{"compound": "a-SiO2/largely crystalline HfO2 with a dipole layer of mixed oxide, 50% Pb plus 50% Ti", "method": "r2SCAN", "remark": "a learned potential made the glass", "ΔV_th [V]": -0.456, "extra thickness [Å]": 2.782, "ΔE per cation vs. crystalline oxide [eV]": -0.296}
{"compound": "indium titanate", "space_group": "Pnma, no. 62", "system": "at 600 K", "method": "r2SCAN", "percentage ratio of third-order to harmonic forces under classical thermal sampling": 22, "4ph percentage of the scattering rate of heat-carrying modes": 12, "off-diagonal contribution to lattice thermal conductivity in percent": 33}
{"compound": "C7H10FO7PS", "space_group": "P-1, no. 2", "method": "r2SCAN+rVV10 shifted to the HSE06 gap", "index of refraction at 589 nm for light polarized 19° from the c-axis": 1.56, "refractive index at 589 nm in a direction 28° from the b axis": 1.77, "refractive index n at 20° from [100] (λ = 589 nm)": 1.79}
{"compound": "MnRh2Zn6", "space_group": "C2/m, no. 12", "method": "r2SCAN", "electric field gradient V_zz at Mn [×10²¹ V/m²]": 5.23, "quadrupole asymmetry parameter for manganese": 0.03, "abs(C_Q) for Mn [MHz]": 41.7, "highest ν_NQR(Mn) [MHz]": 12.5, "electric field gradient V_zz at Rh [×10²¹ V/m²]": -2.80, "quadrupole asymmetry parameter for rhodium": 0.87}
{"compound": "Zr2RuPdSb2", "space_group": "I-42d, no. 122", "system": "electron carriers", "method": "r2SCAN+SOC", "remark": "The undoped crystal's own electrons and holes change the coefficient by 10 μV/K or more up to 10¹⁸ per cm³ at 900 K, and the second set's often at heavier doping and lower temperature too. Those values hang on the gap, and on giving electrons and holes the same relaxation time. HSE06 gives these bands a gap of 1.14 eV", "maximum S²σ/τ at room temperature [×10¹⁰ W/(m K² s)]": 7.2, "maximum S²σ/τ at 600 K [×10¹⁰ W/(m K² s)]": 19, "maximum S²σ/τ at 900 K [×10¹⁰ W/(m K² s)]": 33}
{"compound": "monoclinic zirconia", "system": "Al-Ca pair (Al_Zr–Ca_Zr)", "method": "HSE06", "remark": "the host may rearrange around Al_Zr–Ca_Zr(-1)", "transition level ε(3-/-) measured from the VBM [eV]": 1.90, "transition level ε(3-/-) measured down from the CBM [eV]": 3.30}
{"compound": "AgIO2F2", "space_group": "Cmcm", "method": "HSE06", "calculated direct band gap [eV]": 4.28, "calculated E_g (with SOC) [eV]": 4.08, "calculated direct band gap with SOC [eV]": 4.20}
{"compound": "C7H5ClN2O3", "space_group": "P2_1/c, no. 14", "method": "r2SCAN+rVV10", "2p orbital population per C atom (occupied states)": 2.6, "occupied C 2p band centre relative to the VBM [eV]": -4.60, "1s orbital population per H atom (occupied states)": 0.6, "occupied H 1s band centre relative to the VBM [eV]": -5.94, "2p orbital population per O atom (occupied states)": 4.5, "occupied O 2p band centre relative to the VBM [eV]": -2.95}
{"compound": "Rb2K2OI2", "space_group": "I4/mmm, no. 139", "system": "Ho replacing K (Ho_K)", "method": "r2SCAN+rVV10 with HSE06 band edges", "remark": "further charges may be stable", "ZPL energy for hole capture by the +1 charge state [eV]": 1.48, "E_rel (h⁺ capture at q = +1) [eV]": 0.68, "mean phonon energy ħω for hole capture at q = +1 [meV]": 26, "lower bound on the Huang–Rhys factor S for hole capture in charge state +1": 26.2, "classical barrier for nonradiative hole capture in charge state +1 [eV]": 0.24, "PL band maximum ħω_max for radiative capture of a VBM hole in charge state +1 [eV]": 0.80}
{"compound": "VMn3In2C2", "space_group": "P3m1", "method": "r2SCAN", "enthalpy of formation [eV per atom]": -0.19}
{"compound": "PtSSe/SnSb2Te4 van der Waals heterostructure", "method": "r2SCAN+rVV10 with HSE06 band edges", "E_c(PtSSe) - E_c(SnSb2Te4) [eV]": 0.646}
{"compound": "Tl3CuMn2Cl8", "space_group": "P-3m1, no. 164", "method": "r2SCAN+U+rVV10", "volume per atom [Å³/atom]": 26.8}
{"compound": "NiPdO3", "space_group": "R-3, no. 148", "method": "r2SCAN+U", "avg. Bader charge (Ni) [e]": 1.38, "avg. Bader charge (Pd) [e]": 1.48, "avg. Bader charge (O) [e]": -0.95}
{"compound": "A-phase vanadium dioxide", "space_group": "P4/ncc, no. 130", "method": "r2SCAN+U", "F_vib including zero-point energy at 50 K [meV/atom]": 76, "F_vib including zero-point energy at 100 K [meV/atom]": 75, "F_vib including zero-point energy at 200 K [meV/atom]": 69, "F_vib including zero-point energy at 298 K [meV/atom]": 55, "F_vib including zero-point energy at 600 K [meV/atom]": -19, "F_vib including zero-point energy at 1000 K [meV/atom]": -172}
{"compound": "Ca2Ni3Ge", "space_group": "R-3m", "method": "r2SCAN+rVV10", "enthalpy of formation [eV per atom]": -0.32}
{"compound": "C24H12Br2O6", "space_group": "P-1, no. 2", "method": "HSE06", "calculated E_gap [eV]": 4.48}
{"compound": "Nb12RhPt3", "space_group": "Pmmm, no. 47", "method": "r2SCAN", "ε″ (interband, 0.5 eV)": 119, "ε″ (interband, 0.75 eV)": 89, "ε″ (interband, 1 eV)": 62, "ε″ (interband, 1.25 eV)": 51, "ε″ (interband, 1.5 eV)": 50, "ε″ (interband, 2 eV)": 35}
{"compound": "Cs3VO3Se", "space_group": "P2_1/m, no. 11", "method": "r2SCAN+rVV10", "elastic constant C44 [GPa]": 13.8, "elastic constant C55 [GPa]": 13.0, "elastic constant C66 [GPa]": 14.0, "elastic constant C15 [GPa]": 2.6, "elastic constant C25 [GPa]": 2.5, "elastic constant C35 [GPa]": -0.9}
{"compound": "Rb2Al2As2O", "space_group": "C2/m", "method": "r2SCAN", "volume per atom [Å³/atom]": 24.2}
{"compound": "Mg4NiAg3", "space_group": "P4/mmm", "method": "r2SCAN", "450 nm reflectance [%]": 77, "550 nm reflectance [%]": 67, "633 nm reflectance [%]": 64, "650 nm reflectance [%]": 65}
{"compound": "LiAgHgSiSe4", "space_group": "Pc, no. 7", "method": "PBEsol", "volume per atom [Å³/atom]": 24.5}
{"compound": "Cs2CaMnCl6", "space_group": "Fm-3m, no. 225", "method": "r2SCAN+U+rVV10 shifted to the HSE06 gap", "static index of refraction (electronic only)": 1.71, "ion-clamped dielectric constant": 2.94, "refractive index at 589 nm": 1.74, "reciprocal dispersive power": 46, "direct optical absorption onset E_onset at 1 μm⁻¹ [eV]": 6.43, "calculated absorption threshold measured from the band-gap energy [eV]": 0.68}
{"compound": "GaAl2N3", "space_group": "Cm, no. 8", "method": "HSE06", "ion-clamped dielectric constant": 4.45, "optical refractive index": 2.11, "birefringence magnitude": 0.038, "reflectance in the transparent region below the gap": 0.127, "electronic contribution to the polarizability [Å³ per formula unit]": 8.22, "expt.": "GaAl2N3 (alloy, P63mc): refractive index 2.174 (film, in the basal plane, prism coupling at 632.8 nm)"}
{"compound": "Mg2TeO5", "space_group": "C2/c, no. 15", "method": "harmonic phonons in HSE06 (as a correction to r2SCAN's)", "first moment of the normalized HSE06 phonon DOS [cm⁻¹]": 415, "ZPE (HSE06) [meV/atom]": 77.2, "wavenumber of the softest cell-doubling phonon with the HSE06 hybrid functional (negative when imaginary) [cm⁻¹]": 71, "highest phonon wavenumber from the HSE06 hybrid functional [cm⁻¹]": 855, "1D u_rms (O, 0 K, HSE06) [Å]": 0.0531, "average force constant of oxygen (HSE06) [N/m]": 258}